formula; space group; case; measured; functional; remark; result
P21/m MoTe2(001) on P-3m1 HfS2(0001); -; -; -; r2SCAN+rVV10 with HSE06 band edges; this method failed a lab check: a barrier's change between two metals on one substrate; "electron barrier 0.27 eV; hole barrier 1.58 eV"
TaNi2Te2; Pnma; -; volume = 19.68 Å³/atom (diffraction); r2SCAN+rVV10; -; volume 19.8 Å³/atom
AuSb2; Pa-3; -; -; PBEsol with spin–orbit coupling; -; "plasma energy 4.7 eV; root mean square Fermi speed 0.73 ×10⁶ m/s; states of both spins at Fermi level 0.39 per eV per atom; electron phonon coupling lambda 0.45; transport electron phonon coupling 0.46; phonon energy below which half of the transport coupling lies 6.6 meV"
Al6NiIrRu4; P4mm; neutral Ru monovacancy (V_{Ru}) (site 3 of 4), 48-atom supercell; -; MS0; -; density of states within about 0.4 eV of the Fermi level 0.489 states/eV per atom
RuPd3O8; R-3m; -; -; HSE06; -; computed band gap 1.07 eV
orthorhombic dicalcium silicate (100)/hexagonal zinc oxide (10-10) interface; -; -; -; r2SCAN+rVV10; -; "work of separation 1.80 J/m²; shortest distance across 2.02 Å; interface dipole -2.33 eV"
C9H7FeO4; P-1; -; volume = 10.16 Å³/atom (150 K, diffraction); r2SCAN+rVV10; -; volume 9.7 Å³/atom
In5YO9; Cm; -; -; r2SCAN; -; "mean distance from Y to its 6 nearest neighbours 2.282 Å; mean distance from In to its 6 nearest neighbours 2.231 Å"
CrKP2Se7; C2; -; -; r2SCAN+rVV10; -; magnetic moment 0.00 μB/atom
thallium(I) arsenate (Tl3AsO4); P63; -; -; r2SCAN; -; "refractive indices for light polarised (across c) 2.046; refractive indices for light polarised (along c) 2.093"
P4/mbm Hf3Ge2(100) on Pbca HfO2(010); -; -; -; r2SCAN+rVV10; -; "shortest distance across 2.04 Å; interface dipole -0.24 eV"
InScY14; P4/mmm; -; -; r2SCAN; -; "nearest neighbours (Y–Sc) 3.50 Å; nearest neighbours (Y–In) 3.51 Å; nearest neighbours (Y–Y) 3.51 Å"
Pb2CuUSe5; Cmc21; -; -; r2SCAN+rVV10; -; volume 26.2 Å³/atom
HfBi2SrO6; R3; at a pressure of 6 GPa; -; HSE06; -; lowest optical phonon at the zone centre (negative if imaginary) 81.85 cm⁻¹
SrAgTaS4; P21/m; -; -; r2SCAN+rVV10; -; formation energy -1.23 eV/atom
hexagonal tantalum diboride (10-11)/orthorhombic dicalcium silicide (001) interface; -; -; -; r2SCAN+rVV10; this method failed a lab check: work of separation; work of separation 1.82 J/m²
Ta2Nb2S7Te; Pm; -; -; r2SCAN+D3(BJ); -; formation energy -1.18 eV/atom
Al5Rh; P-62m; -; -; PBEsol; -; volume 15.0 Å³/atom
CsGa3; I-4m2; holes; -; r2SCAN with spin–orbit coupling; The undoped crystal's own electrons and holes change the coefficient by 10 μV/K or more up to 10¹⁹ per cm³ at 600 K and up to 10²⁰ at 900 K, and the second set's often at heavier doping and lower temperature too. Those values hang on the gap, and on giving electrons and holes the same relaxation time. r2SCAN usually makes a gap too narrow. HSE06 gives these bands a gap of 0.43 eV; "Seebeck coefficient at 900 K (doping 1e+18 per cm³) 35 μV/K; Seebeck coefficient at 900 K (doping 1e+19 per cm³) 85 μV/K; Seebeck coefficient at 900 K (doping 1e+20 per cm³) 246 μV/K; Seebeck coefficient at 900 K (doping 1e+21 per cm³) 105 μV/K"
AuCu2AsS4; I-42m; -; -; r2SCAN; -; "mean Bader charge (Cu) 0.57 e; mean Bader charge (Au) 0.21 e; mean Bader charge (As) 1.02 e; mean Bader charge (S) -0.59 e"
CsIF4; I4/mcm; -; -; r2SCAN shifted to the HSE06 gap; -; "refractive index at long wavelengths 1.57; electronic permittivity 2.47; refractive index at 589 nm 1.59; birefringence at long wavelengths 0.107; birefringence at 589 nm 0.114; Abbe number 38"
FePd3; I4/mmm; (101) surface, ending in Pd over Fe; -; r2SCAN; -; work function 4.22 eV
η-Sn4Au; Ccce; -; Sn4Au (η, Aea2): formation enthalpy = -38.7 kJ/mol (273 K); WC; -; formation energy -0.10 eV/atom
single-layer gallium selenide supported on gold (111); -; -; -; r2SCAN+rVV10; -; "unrelaxed work of separation 0.478 J/m²; spacing 3.04 Å; work function of the contact 5.32 eV; change of vacuum level on adding the sheet -0.915 eV"
C4H12N4O7Zn; P-1; -; -; HSE06; -; computed band gap 5.22 eV
HgAg2GeTe2S2; Fmm2; -; -; r2SCAN with spin–orbit coupling; The undoped crystal's own electrons and holes change the coefficient by 10 μV/K or more up to 10¹⁹ per cm³ at 300 K, up to 10²⁰ at 600 K and up to 10²⁰ at 900 K, and the second set's often at heavier doping and lower temperature too. Those values, of which some even have their sign reversed, hang on the overlap, and on giving electrons and holes the same relaxation time. r2SCAN can close a real gap. HSE06 gives these bands a gap of 0.43 eV; "undoped carriers of each sign (300 K) 2.7e+18 per cm³; undoped carriers of each sign (600 K) 1.2e+19 per cm³; undoped carriers of each sign (900 K) 3.3e+19 per cm³"
C13H14O2; P21; -; -; r2SCAN+rVV10; -; "hole mass (along a) 1.5 m_e; hole mass (along b) 12 m_e; hole mass (normal to the ab plane) 49 m_e"
Sr2GeO4; P21/c; N on O's site, site 4e at 0.28 0.52 0.06; -; r2SCAN with HSE06 band edges; -; "zero phonon line (hole capture at charge -1) 3.04 eV; relaxation energy (hole capture at charge -1) 1.17 eV; mean phonon energy (hole capture at charge -1) 52 meV; lower bound on the Huang Rhys factor (hole capture at charge -1) 22.7; classical barrier to nonradiative capture (hole capture at charge -1) 0.74 eV; emission peak if radiative (hole capture at charge -1) 1.87 eV"
Sn3Ga3Nb10; Fmm2; -; -; r2SCAN; -; resistivity times mean free path along worst axis 24.8 ×10⁻¹⁶ Ω m²
SnGaRu2; P4/mmm; -; -; r2SCAN; -; "unscreened plasma energy of free electrons 6.25 eV; lowest plasmon 19.85 eV; sunlight absorbed by an opaque piece 45 %; daylight through a 10 nm film 26 %; width of hyperbolic range 0.00 eV; mean interband ε2 from 800 to 2500 nm 5.8"
beta-AlGaO3; -; -; -; r2SCAN; -; "rms displacement along one axis at 0 K (Ga) 0.035 Å; rms displacement along one axis at 0 K (Al) 0.043 Å; rms displacement along one axis at 0 K (O) 0.050 Å"
AlPd3Y2Ge4; P-4m2; -; -; r2SCAN; -; "colour CIELAB (L*) 75; colour CIELAB (a*) 3; colour CIELAB (b*) 0.00; colour CIELAB (C*) 3"